Compound  Symmetry  System  Method  Result  observed
Ag2SiS3  P21/c  -  r2SCAN+rVV10  bulk modulus 47 GPa  -
Fe$_2$RhAl$_4$ intermetallic  #10  -  r²SCAN  Curie–Weiss θ 536 K  -
A15 V3Sn  Pm-3n  -3.6% uniaxial strain along [111]  r²SCAN  volume 15.0 Å^3/atom  unstrained V3Sn (Pm-3n): volume = 15.39 Å³/atom (diffraction)
vanadium manganese cobalt boride VMn$_2$Co$_3$B$_3$  #51  -  r²SCAN  E$_{compound}$ − E$_{competing}$ phases 39 meV per atom; electronic density of states at the Fermi level N(E$_F$) 0.38 per eV per atom  -
Co$_2$RbSbBr$_8$  #148  -  r2SCAN+U+rVV10 shifted to the HSE06 gap  optical absorption edge at 1 μm⁻¹ (direct transitions only) 3.30 eV; calculated blueshift of the absorption onset from the bandgap 0.04 eV; optical absorption edge at 10 μm⁻¹ (direct transitions only) 3.47 eV; direct-transition absorption coefficient α(589 nm) 0.00 per μm; ideal PCE at 0.5 μm absorber thickness (direct transitions only) 2.2 %  -
LaBiHf2O7  P3121  temperature: 300  Boltzmann equation in r2SCAN  r2SCAN average phonon linewidth-to-frequency ratio at 300 K 6.2 %; relative coherence contribution to the lattice thermal conductivity at 300 K (r2SCAN) 61 %  -
Nd$_3$Si$_2$O$_8$Cl  #15  -  r²SCAN  α$_e$ 3.62; electron polaron binding energy 201 meV; electron polaron effective mass 2.7 m₀; average LO phonon energy 53 meV  -
Zn$_3$AuRhNiZr$_3$  #174  -  r²SCAN  density of states at the Fermi energy including spin-orbit interaction 0.54 per eV per atom  -